Q: What does HSE06+D3(BJ) give for orthorhombic SbPOCl8 (Pnma)?
A: The calculated lowest direct bandgap is 3.388 eV.

Task: estimate the HSE06+D3 result for a sheet of tetragonal PH4Br (P4/nmm) (2 layers).
Answer: calculated lowest direct bandgap 4.726 eV

Q: What does r2SCAN give for tetragonal CdIn2SiAs4 (I-42m)?
A: The calculated lowest direct bandgap is 0.601 eV.

Task: estimate the r2SCAN result for the (0001) surface plane of rhombohedral MgSnP (R-3m) (9.1 Å film).
Answer: calculated lowest direct bandgap 0.503 eV

Task: estimate the GLLB-SC result for tetragonal YNbO4 (at 6 GPa).
Answer: calculated lowest direct bandgap 6.701 eV
Experimentally, YNbO4 (monoclinic fergusonite, C2/c) at ambient pressure has a band gap of 4.55 eV (powder, UV-vis diffuse reflectance).

Q: What does SCAN0 give for monoclinic HgTl2PbBr4 (C2/m) (-2.25% biaxial strain in the (010) plane, other dimensions held)?
A: The calculated lowest direct bandgap is 3.639 eV.

Q: What does HSE06 give for cubic LiBa4Bi3O12 (Im-3m) (-2% uniaxial strain along [111])?
A: The calculated lowest direct bandgap is 2.068 eV, the elastic strain energy is 3.189 meV atom⁻¹ and the σ (uniaxial, tension positive) is -3.216 GPa.

Task: estimate the HSE06 result for monoclinic In5AlP4Sb2 (Cm) (+0.5% uniaxial strain along [010]).
Answer: calculated lowest direct bandgap 0.472 eV

Q: What does HSE06 give for orthorhombic Mg2PbSnTe4 (Pmm2)?
A: The calculated lowest direct bandgap is 1.401 eV.

Task: estimate the DD-r²SCANH result for tetragonal LiCa2PSe (P4/mmm) (-4.5% biaxial strain in the (001) plane, other dimensions held).
Answer: calculated lowest direct bandgap 2.599 eV

Task: estimate the r2SCAN result for a sheet of monoclinic HgPtCl6 (C2/m) (3 layers).
Answer: calculated lowest direct bandgap 1.565 eV

Q: What does HSE06 give for tetragonal CsNaOsO4 (I-4)?
A: The calculated lowest direct bandgap is 2.639 eV.

Q: What does HSE06 give for Ag4Cd2SiGeS8 (Pm) (+2% biaxial strain in the (001) plane, other dimensions held)?
A: The calculated lowest direct bandgap is 1.953 eV, the elastic strain energy is 6.840 meV atom⁻¹ and the average in-plane stress (tensile positive) is 2.372 GPa.

Task: estimate the DD-PBE0 result for triclinic C16H4Cl4N4 (P-1) (at 1.5 GPa).
Answer: calculated lowest direct bandgap 2.830 eV

Task: estimate the HSE06 result for 10H-ZnS (P63mc) (-2.4% biaxial strain in the (0001) plane).
Answer: calculated lowest direct bandgap 3.434 eV
In the lab, unstrained ZnS (cubic, F-43m) shows a band gap of 3.8 eV (single crystal).

Task: estimate the PBEsol result for Cd5OTe4 (I-4m2) (-3.6% uniaxial strain along [001], other dimensions held).
Answer: calculated lowest direct bandgap 0.615 eV